Calculated properties

GGA-PBEsol gives the (11-20) surface plane of Ru6Pt (No. 166) (5.4 Å thick) a DOS near E_F (about ±0.2 eV) of 1.337 states/eV per atom.
SCAN+rVV10 predicts that Hf2TaCN (No. 160) (with the lattice vectors of Hf2ZrCN) has a DOS near E_F (about ±0.2 eV) of 0.226 states/eV per atom.
HSE predicts that ZrPd2Ag (No. 123) has a DOS near E_F (about ±0.2 eV) of 0.246 states/eV per atom and an average v_F of 8.201 10⁵ m/s.
HSE12s predicts that Zr4RuAlC2 (No. 187) has a DOS near E_F (about ±0.2 eV) of 0.520 states/eV per atom.
r²SCAN gives Hf2RuN3 (No. 139) a DOS near E_F (about ±0.2 eV) of 0.216 states/eV per atom, a direction-averaged Drude plasma frequency of 5.326 eV, a basal-plane Drude plasma energy ħω_p of 6.362 eV, a c-axis unscreened plasma energy of 2.034 eV, an orientationally averaged ρλ figure of merit of 14.41 10⁻¹⁶ Ω m² and a basal-plane resistivity scaling figure of merit (ρ_0λ) of 10.28 10⁻¹⁶ Ω m².
HSE predicts that PdAl (No. 59) (remark: doubtful: it relaxed to a cell whose proportions differ from the given one's by over 8%) has a DOS near E_F (about ±0.2 eV) of 0.330 states/eV per atom and an average v_F of 8.412 10⁵ m/s.
r²SCAN gives the (311) surface of CrIr3 (Pm-3m) (6.8 Å film) a DOS near E_F (about ±0.2 eV) of 0.919 states/eV per atom, a spin polarisation in the vicinity of the Fermi level of 27.43 % and a largest on-site spin moment of 3.279 μ_B.
r²SCAN gives La2RuPd (No. 38) a DOS near E_F (about ±0.2 eV) of 0.448 states/eV per atom, an average v_F of 4.048 10⁵ m/s, a direction-averaged Drude plasma frequency of 2.940 eV and an orientationally averaged ρλ figure of merit of 25.69 10⁻¹⁶ Ω m².
HSE gives CaAgZnSi2 (No. 119) (biaxially strained by +3% in the (001) plane, cell otherwise fixed) a DOS near E_F (about ±0.2 eV) of 0.163 states/eV per atom, an E(ε) − E(0) of 17.04 meV/atom and an avg. in-plane stress (+ = tension) of 4.498 GPa.
GGA-PBEsol predicts that SrAg5 (No. 216) (external pressure of 0.5 GPa) (remark: doubtful) has a DOS near E_F (about ±0.2 eV) of 0.504 states/eV per atom.
r²SCAN predicts that MnIr2Sn4 (R-3m) (remark: not the ground state; doubtful: it relaxed to a cell whose proportions differ from the given one's by over 8%) has a DOS near E_F (about ±0.2 eV) of 0.255 states/eV per atom, a spin polarisation in the vicinity of the Fermi level of -7.21 %, a modulus of rigidity (Hill average) of 20.25 GPa, a Young's modulus (Voigt–Reuss–Hill average) of 56.97 GPa, a second-order elastic constant C11 of 175.5 GPa and a second-order elastic constant C12 of 124.3 GPa.
rev-vdW-DF2 predicts that Ag2CuAl3 (No. 65) has a DOS near E_F (about ±0.2 eV) of 0.377 states/eV per atom.
r²SCAN predicts that Au4Ni3 (No. 8) (with the lattice vectors of Rh4Ni3) has a DOS near E_F (about ±0.2 eV) of 1.101 states/eV per atom.
LDA predicts that L12 Pt3Pb (Pm-3m) has a DOS near E_F (about ±0.2 eV) of 0.292 states/eV per atom and an average v_F of 3.040 10⁵ m/s.
Measurements on unstrained Co2B (tetragonal CuAl2-type, I4/mcm) find an ordered moment of 0.8 μB (for Co). SOGGA11 gives Co2B (I4/mcm) (+1% uniaxial strain along [110]) a DOS near E_F (about ±0.2 eV) of 1.167 states/eV per atom, a spin polarisation in the vicinity of the Fermi level of -52.17 %, a largest on-site spin moment of 1.037 μ_B, an E(ε) − E(0) of 0.706 meV/atom and an applied uniaxial stress (σ > 0 for tension) of 2.348 GPa.
r2SCAN+rVV10 gives Fe2Pd3Zn (P4/mmm) a DOS near E_F (about ±0.2 eV) of 0.489 states/eV per atom, a spin polarisation in the vicinity of the Fermi level of -54.53 % and a largest on-site spin moment of 3.313 μ_B.